Simulation summary

r²SCAN gives NbW5Mo2 (space group I4/mmm) a DOS at the Fermi level (SOC included) of 0.40 per eV per atom. r²SCAN predicts that FeCoB2 (space group Pmc21) has a d(log moment)/d(log volume) of 2.51 and a bulk modulus of 275 GPa. r2SCAN with HSE06 band edges predicts that C on O's site in Nb2P4O15 (space group P21) (site 2a at 0.48 0.77 0.72, in the growth that favours it most) (remark: further charges may be stable) has a defect formation energy at the valence band maximum (q = +2) of -2.87 eV, a defect formation energy at the valence band maximum (q = +1) of -0.52 eV and a defect formation energy at the valence band maximum (q = 0) of 3.06 eV. r2SCAN+rVV10 gives CaSn2Te3 (space group Immm) (at T = 300 K) a phonon frequency below which 50% of the heat is carried for a grain size of 100 nm of 57 cm^-1 and a phonon frequency below which 90% of the heat is carried for a grain size of 100 nm of 93 cm^-1. r2SCAN shifted to the HSE06 gap with spin–orbit coupling predicts that KNa2At3 (space group I4/mmm) has a refractive index n (λ → ∞) of 1.96, a high-frequency dielectric constant ε∞ of 3.84, an index of refraction at 589 nm of 2.07, a Δn(λ → ∞) of 0.000, a birefringence (λ = 589 nm) of 0.003 and an E_onset (direct absorption, α = 1/μm) of 2.62 eV. r2SCAN+rVV10 predicts that MgTe (space group P63/m) has a Mg RMS displacement per axis at 0 K of 0.065 Å and a Te RMS displacement per axis at 0 K of 0.048 Å. r2SCAN+rVV10 gives a Ba2ZnBi2(110) (Ibam)/Nd2O2S(0001) (P-3m1) junction a work of separation of 0.43 J/m2, a shortest nearest-neighbor distance across the interface of 2.77 Å and an interface dipole (ID) of -0.28 eV. HSE06 predicts that Th2PaN3 (space group C2/m) has a calculated energy band gap of 0.00 eV. HSE12 predicts that V5Se2 (space group I4/mmm) (+1.5% shear strain between [100] and [001]) has a calculated energy band gap of 0.00 eV. r²SCAN predicts that YCu5Au7 (space group Imm2) has a CIELAB lightness of 82, an a* coordinate in CIELAB color space of 5, a CIELAB b* of 8 and a metric chroma C*ab of 9. r²SCAN gives MnFeAl2 (space group Pmmm) a 450 nm reflectance of 49 %, a 550 nm reflectance of 48 %, a 633 nm reflectance of 47 % and a 650 nm reflectance of 47 %. r2SCAN+rVV10 predicts that Hf2SiPTe2(001) surface (space group P-4m2) has a workfunction of 4.52 eV. r2SCAN+rVV10 with HSE06 band edges gives BaTiO3(100) (Amm2)/Mg3P2(100) (Ia-3) a valence band discontinuity ΔEv (positive if higher in BaTiO3) of -2.84 eV and a conduction band discontinuity ΔEc (positive if higher in BaTiO3) of -1.55 eV. r²SCAN predicts that LiPdAl2 (space group Fm-3m) has an average on-site harmonic force constant for lithium of 71 N/m, an average on-site harmonic force constant for palladium of 111 N/m and an average on-site harmonic force constant for aluminum of 111 N/m. r2SCAN+U gives Ba6Ni5O15 (space group R32) a bulk elastic modulus of 109 GPa. PBEsol gives Fe2Co3Pt5 (space group P4/mmm) a net magnetic moment μ of 1.32 Bohr magnetons per atom. r2SCAN+U gives VMoO5 (space group P-1) an atomic volume of 16.0 A^3/atom. Measurements on VMoO5 (P4/n) find a volume of 13.30 Å³/atom (diffraction). r²SCAN gives ScIr4B (space group P6/mmm) a real part of the dielectric function at 633 nm of -7.1 and an Im(ε) at 633 nm of 29. r2SCAN with spin–orbit coupling predicts that holes in Ca2PN3 (space group Cmce) has a 300 K Seebeck coefficient when doped to 1e+18 carriers per cubic centimeter of 591 uV/K, a 300 K Seebeck coefficient when doped to 1e+19 carriers per cubic centimeter of 393 uV/K, a 300 K Seebeck coefficient when doped to 1e+20 carriers per cubic centimeter of 199 uV/K and a 300 K Seebeck coefficient when doped to 1e+21 carriers per cubic centimeter of 50 uV/K. r²SCAN gives HfNiRhGa (space group F-43m) an imaginary part of the interband dielectric function at 0.5 eV of 136, an imaginary part of the interband dielectric function at 0.75 eV of 43, an imaginary part of the interband dielectric function at 1 eV of 28, an imaginary part of the interband dielectric function at 1.25 eV of 20, an imaginary part of the interband dielectric function at 1.5 eV of 15 and an imaginary part of the interband dielectric function at 2 eV of 12. r²SCAN predicts that BaLaAg5Al5 (space group Pmmm) has an imaginary part of the interband dielectric function at 3 eV of 12 and an imaginary part of the interband dielectric function at 5 eV of 5.2. r2SCAN with spin–orbit coupling predicts that LaCo2In (space group Pmma) has an In orbital moment for magnetization along the b axis of 0.000 μ_B. r2SCAN with HSE06 band edges predicts that interstitial Y in rhombohedral YOF (space group R-3m) (remark: further charges may be stable) has a PL FWHM (300 K, hole capture, initial charge +2) of 0.63 eV. r²SCAN predicts that the (101) surface of Cu2GaF6 (space group Pnnm) (ending in F over CuF) has a half the trace of the surface stress tensor (tensile positive) of 0.6 N/m.